Calculated properties

According to r2SCAN meta-GGA, Re2Ru3Os2Ir5 (space group Pm) has an enthalpy of formation of -0.1 eV/atom. According to r2SCAN meta-GGA, La2Cu2SnGe (space group P-6m2) has a plasma frequency ω_p of 2.02 eV, a √⟨v_F²⟩ of 4.10 ×10⁵ m/s, an electrical resistivity times electron MFP of 56.4 ×10⁻¹⁶ Ω m², a smallest intraband plasma frequency of 0.83 eV, a maximum plasma frequency of 2.41 eV and a resistivity scaling figure of merit ρλ for the best axis of 41.7 ×10⁻¹⁶ Ω m². According to HSE06 hybrid DFT, a beryllium monovacancy in B3 BeTe (remark: further charges may be stable) has a charge-state transition level (-/2-) referenced to the VBM of 1.04 eV and a charge-state transition level (-/2-) under the CBM of 1.66 eV. According to r2SCAN+rVV10, C2H7GdO8S (space group P-1) has a constant-volume specific heat (Cv, 298 K) of 0.684 J/(g K). At the r2SCAN meta-GGA level, PdSi (space group C2/m) shows a θ_D^el of 351.6 K. According to r2SCAN+rVV10 shifted to the HSE06 gap, Tl6Br3ClF2 (space group C2/m) has a theoretical blueshift of the absorption onset from the bandgap of 0.26 eV, a direct optical absorption onset E_onset at 10 μm⁻¹ of 3.50 eV, a direct absorption coefficient at 589 nm of 0.00 per μm and an ideal solar conversion efficiency of a 0.5 micron thick PV cell without phonon-assisted absorption of 8.4 %. Experiment gives BiF3 (Fm-3m) a volume of 12.10 Å³/atom (295 K, diffraction). At the r2SCAN meta-GGA level, BiF3 (space group Pnma) shows an average volume per atom of 14 Å^3/atom. At the mTASK level, YMn3Ga4O12 (space group Im-3) (remark: not the ground state) shows a largest single-site spin moment (m_max) of 3.968 μ_B. According to evGW@r2SCAN, In3AlAs4 (space group Pmm2) has a theoretical lowest direct band-gap energy E_dir of 0.841 eV. At the r2SCAN + spin-orbit coupling level, holes in Cu2CdSnTe2Se2 (space group Fmm2) (remark: The undoped crystal's own electrons and holes change the coefficient by 10 μV/K or more up to 10¹⁹ per cm³ at 300 K, up to 10²⁰ at 600 K and up to 10²⁰ at 900 K, and the second set's often at heavier doping and lower temperature too. Those values, of which some even have their sign reversed, hang on the overlap, and on giving electrons and holes the same relaxation time. r2SCAN can close a real gap. HSE06 gives these bands a gap of 0.39 eV) shows a thermoelectric power (TEP) at 900 K with doping of 1e+18 per cubic centimetre of -31 μV/K, a thermoelectric power (TEP) at 900 K with doping of 1e+19 per cubic centimetre of -18 μV/K, a thermoelectric power (TEP) at 900 K with doping of 1e+20 per cubic centimetre of 102 μV/K and a thermoelectric power (TEP) at 900 K with doping of 1e+21 per cubic centimetre of 127 μV/K. According to r2SCAN meta-GGA, Fe14CoSi (space group Cmmm) has a total magnetic moment per atom of 2.4 Bohr magnetons per atom. At the GGA-PBEsol level, α-AgGaO2 (space group R-3m) (+2.25% shear strain between [1-100] and [11-20]) shows a strain energy per atom of 1.460 meV atom⁻¹ and a shear stress component of 1.743 GPa. At the r2SCAN meta-GGA level, HfMo2Si2C5 (space group R3m) shows an average volume per atom of 12 Å^3/atom. According to DD-RSH-CAM, an oxygen monovacancy in V2O3(SeO3)2 (space group P2_1/c) (4e Wyckoff site, (x, y, z) = (0.06, 0.54, 0.84)) (remark: further charges may be stable) has a charge-state transition level (2+/0) referenced to the VBM of 2.81 eV and a charge-state transition level (2+/0) under the CBM of 1.85 eV. According to r2SCAN meta-GGA, Sc3Ir2Au (space group P4/mmm) has an absorption cross section per particle volume (C_abs/V) for a small sphere immersed in water, 400 to 700 nm of 23 μm²/μm³ and an absorption cross section per particle volume (C_abs/V) for a small sphere immersed in water, 700 to 1350 nm of 4.9 μm²/μm³. According to r2SCAN meta-GGA, BaAuZn2Sn (space group I4mm) has a B_0 of 59 GPa. At the Eliashberg theory (on r2SCAN's linear response, with PBEsol's spin-orbit correction) level, TiTe4 (space group P4/mcc) shows a Sommerfeld constant from r2SCAN with any spin-orbit coupling correction included of 6.29 mJ/(mol K²), a superconducting transition temperature from anisotropic Eliashberg theory in r2SCAN, including any correction for spin-orbit coupling of 0.0 K, an electron-phonon coupling constant λ of 0.38, a superconducting critical temperature T_c from the isotropic Eliashberg equations of 0.0 K, a λ_ep⟨(ħω)²⟩ in r²SCAN, including any correction for spin–orbit coupling of 78 meV² and an Allen-Dynes logarithmic average frequency ω_ln (r2SCAN, any SOC correction included) of 10.1 meV. According to the Boltzmann equation for a metal (r2SCAN, scaled by Ziman's formula, with PBEsol's spin-orbit correction), HfBeSi (space group P63/mmc) has a r2SCAN Ziman electron-phonon resistivity at 77 K, SOC-corrected where applicable of 2.27 μΩ·cm. According to GGA-PBEsol, Lu2SiSe (space group P4/mmm) has an average volume per atom of 22 Å^3/atom. According to r2SCAN meta-GGA, Mg on Hf's site next to Ti on Hf's site in HfZrO4 (space group Pc) (an ordered alloy) (remark: the host may rearrange around Mg_Hf–Ti_Hf(+2); the host may rearrange around Mg_Hf–Ti_Hf(+1)) has a charge-state transition level (2+/+) referenced to the VBM of -0.15 eV. At the HSE06 hybrid DFT level, KBr2F8 (space group C2/m) shows a theoretical monolayer energy gap of 1.44 eV. According to r2SCAN+U, Cs2K4Fe2O5 (space group C2/m) has an elastic stiffness constant C11 of 63.7 GPa, an elastic stiffness constant C12 of 26.1 GPa, an elastic stiffness constant C13 of 31.2 GPa, an elastic stiffness constant C22 of 50.1 GPa, an elastic stiffness constant C23 of 26.2 GPa and an elastic stiffness constant C33 of 55.7 GPa. According to HSE06 + spin-orbit coupling, In0.9375Al0.0625As0.125P0.5Sb0.375/GaSb on GaSb(001) has a band offset CBM(GaSb) − CBM(In0.9375Al0.0625As0.125P0.5Sb0.375) of 0.421 eV, a band offset VBM(In0.9375Al0.0625As0.125P0.5Sb0.375) − VBM(GaSb) of -0.440 eV, a theoretical band gap E_g of In0.9375Al0.0625As0.125P0.5Sb0.375 of 0.608 eV and a theoretical band gap E_g of GaSb of 0.589 eV. At the PET-OMat-S (machine-learned potential) level, Pt2Cu2Ga (space group R-3m) shows an enthalpy of formation of -0.1 eV/atom. According to r2SCAN meta-GGA, LaMgCo (space group Cmcm) has an electric field gradient V_zz at La of -6.48 ×10²¹ V/m², a η of the EFG at La of 0.24, an absolute value of the nuclear quadrupole coupling constant of lanthanum of 32.3 MHz, a highest NQR transition frequency for La of 6.88 MHz, an electric field gradient V_zz at Mg of -0.63 ×10²¹ V/m² and a η of the EFG at Mg of 0.14. At the r2SCAN meta-GGA level, SrLa3Au4 (space group P4/mmm) shows a λ at the reflectance dip of 400 nm and a minimum reflectance of the dip of 20 %. According to r2SCAN meta-GGA, δ-Mg(BH4)2 has a Kurtz–Perry effective second-harmonic generation coefficient d_KP of 0.32 pm/V, a d_max for E(2ω) ∥ E(ω) of 0.53 pm/V and a Miller coefficient of 0.076 pm/V. At the G0W0@r2SCAN level, ScInTe3 (space group Cmc2_1) (start: r²SCAN) shows a smallest vertical quasi-particle gap at the G₀W₀ level with an r²SCAN reference of 1.57 eV and an offset of the smallest direct gap above the band gap in G0W0 starting from r2SCAN of 0.09 eV. At the r2SCAN+rVV10 and r2SCAN level, POF (space group P2_1) shows an elastic stiffness constant C11 of 22.0 GPa, an elastic stiffness constant C12 of 0.7 GPa, an elastic stiffness constant C13 of 4.0 GPa, an elastic stiffness constant C22 of 48.4 GPa, an elastic stiffness constant C23 of 11.0 GPa and an elastic stiffness constant C33 of 21.5 GPa. At the r2SCAN meta-GGA level, La3Ag4Zn4 (space group Immm) shows a 3d orbital population per Zn atom (occupied states) of 10 and a centroid of the occupied Zn 3d PDOS (E_F = 0) of -7.42 eV. According to r2SCAN+rVV10, Au2CuIn (space group I4/mmm) has an average volume per atom of 17 Å^3/atom. According to r2SCAN meta-GGA, Ba2NiZn2 (space group R-3m) has a η of the EFG at Ba of 0.00 and a η of the EFG at Ni of 0.00.